With HSE06 hybrid DFT, we obtain for K2LiSnF6 (space group R-3m) a calculated E_g (direct) of 3.66 eV, a calculated band gap in the presence of spin-orbit coupling of 3.52 eV and a calculated min. direct gap (incl. SOC) of 3.66 eV.
With r2SCAN meta-GGA, we obtain for HfNi2As (space group P63/mmc) a density of states at the Fermi energy of 0.68 per eV per atom.
Calculations on Bi2HfMgO6 (space group R3) with r2SCAN meta-GGA yield an ε_s of 35.6.
Calculations on BrF3I4 (space group Imm2) with PET-MAD-S 1.6+D3(BJ) (machine-learned potential) yield a Voigt–Reuss–Hill shear modulus of 4.88 GPa, an isotropic Young's modulus in the Voigt–Reuss–Hill (VRH) scheme of 12.42 GPa, a maximum phonon frequency at Γ (simulation cell) of 429.2 cm⁻¹, an enthalpy of mixing ΔH_mix from the Cmcm end members IBr and IF of -3.387 meV/atom, a Poisson's ratio from the Hill-averaged bulk and shear moduli of 0.271 and a longitudinal sound velocity v_l (polycrystalline) of 1.884 km/s.
With r2SCAN meta-GGA, we obtain for TmN (space group Fm-3m) a vibrational Helmholtz free energy at 50 K of 53 meV/atom, a vibrational Helmholtz free energy at 100 K of 51 meV/atom, a vibrational Helmholtz free energy at 200 K of 39 meV/atom, a vibrational Helmholtz free energy at 298 K of 19 meV/atom, a vibrational Helmholtz free energy at 600 K of -83 meV/atom and a vibrational Helmholtz free energy at 1000 K of -275 meV/atom.
With HSE06 hybrid DFT, we obtain for B5O15Pr3Yb3 (space group P6_3mc) a mean atomic volume of 11.9 Å³/atom.
Calculations on ordered Mg0.25Cd0.75Te (space group I-42m) with GW (G0W0@r²SCAN) yield a calculated E_g (direct) of 2.36 eV, a VBM quasiparticle weight Z of 0.77, a quasiparticle weight at the conduction band minimum of 0.80, a calculated band gap in the presence of spin-orbit coupling of 2.10 eV and a calculated min. direct gap (incl. SOC) of 2.10 eV.
Calculations on BiMgO12P3Ti (space group R3c) with r²SCAN shifted to the HSE06 gap yield a direct absorption edge (α = 1 μm⁻¹) of 3.14 eV, a calculated absorption onset energy minus bandgap of 0.06 eV, a direct absorption edge (α = 10 μm⁻¹) of 3.91 eV, a direct optical absorption coefficient α at λ = 589 nm of 0.00 per μm and an ideal solar cell efficiency for a 0.5 μm thick absorber with direct absorption only of 2.9 %.
With r2SCAN meta-GGA, we obtain for CsO4Os (space group I4_1/a) an electron DOS mass m_de of 7.2 mₑ, an effective density of states for electrons at T = 300 K of 4.9e+20 cm^-3, a gap to the next-higher conduction band in the same spin channel of 0.26 eV, a hole mass of 17 mₑ, a m*_DOS,h of 21 mₑ and a N_v at 300 K of 2.5e+21 cm^-3.
Calculations on the (10-10) surface of Sr3Te2Se (space group P-3m1) (ending in Sr (out of SrTe) over Te (out of SrTe) and SrSe) with r²SCAN+rVV10 yield a shift of the outer Sr atoms toward the vacuum, relative to the slab midplane of -0.63 Å.
With r2SCAN meta-GGA, we obtain for CuMgO4Pt (space group Imma) (remark: has imaginary modes; without LO-TO splitting) a highest-frequency Γ mode without LO–TO splitting of 618 cm⁻¹.
Calculations on Cl6Cs3Ru (space group C2/m) with r²SCAN+rVV10 yield a Ru local moment of 0.74 Bohr magnetons.
Calculations on magnesium ditantalate (space group Pbcn) with r²SCAN shifted to the HSE06 gap yield a refractive index n along [100] at λ = 589 nm of 2.07, a real part of the refractive index for E ∥ b at 589 nm of 2.04 and a refractive index n_c at 589 nm of 2.12. As measured, MgTa2O6 (P42/mnm) has a refractive index of 2.07 (in the basal plane, direct focusing in a polarizing microscope) and a refractive index of 2.18 (along c, direct focusing in a polarizing microscope).
Calculations on V(C4O4)F·2H2O (space group P21/c) with r²SCAN+U+rVV10 yield a K_0 of 36 GPa.
With r2SCAN meta-GGA, we obtain for Cu2V (space group Cmcm) a lowest q = 0 optical phonon frequency ν_opt (minus sign if imaginary) of 75.40 cm⁻¹.
Calculations on Hf3ORh (space group Cmcm) with r²SCAN, at 300 K with vibrations yield a r2SCAN volume at 300 K including vibrational effects of 16.39 Å³/atom.
With r²SCAN with spin–orbit coupling, we obtain for n-type conduction in AsLiMg (space group F-43m) a thermopower at 600 K for a doping level of 1e+18 cm⁻³ of -532 μV/K, a thermopower at 600 K for a doping level of 1e+19 cm⁻³ of -336 μV/K, a thermopower at 600 K for a doping level of 1e+20 cm⁻³ of -154 μV/K and a thermopower at 600 K for a doping level of 1e+21 cm⁻³ of -44 μV/K.
Calculations on ordered AlSb0.5P0.5 (space group I-42d) with WC (remark: doubtful: it includes the strain energy of another functional's geometry) yield an E_f of -0.23 eV per atom.
Calculations on tetragonal Ba2HfS4 (110)/hexagonal WS2 (0001) with r²SCAN+rVV10 yield a W_sep of 0.22 J m⁻², a smallest cross-interface atomic separation of 3.16 Å and an interface dipole Δ of 0.15 eV.
Calculations on Sr2Y3Te6 (space group C2/m) with r²SCAN+rVV10 yield an elastic stiffness constant C46 of 12.4 GPa.
Calculations on AlGa2PSb2 (space group Imm2) with PET-OMat-S (machine-learned potential) (remark: without LO-TO splitting) yield a highest-frequency Γ mode without LO–TO splitting of 365 cm⁻¹.
With HSE06 hybrid DFT, we obtain for ZrMo2O8 (space group Pmn21) an ε_inf of 3.24, a RI of 1.80, a linear birefringence of 0.047, a reflectivity below the band gap of 0.082 and an electronic polarizability α_e of 20.4 Å³ per formula unit.
With r2SCAN meta-GGA, we obtain for Mn2CoPd (space group Fm-3m) a largest site-resolved magnetic moment of 3.70 Bohr magnetons, a net magnetization of 2.01 T, a magnitude of the spin polarisation of the Fermi-level density of states of 2 % and an energy by which FM order is favored over the best competing order of 87 meV per magnetic atom.
Calculations on CaNaO6Ta2 (space group R32) with r2SCAN meta-GGA yield a majority-minus-minority spin polarisation of the current of 0.00 %, a lowest plasma frequency ω_p along any direction of 3.72 eV, a free-carrier plasma frequency along the direction where it is highest of 3.88 eV, a resistivity–mean free path product of 19.8 10⁻¹⁶ Ω m², a (ρλ)_min (best transport axis) of 18.7 10⁻¹⁶ Ω m² and a resistivity × electron MFP, worst axis of 20.4 10⁻¹⁶ Ω m².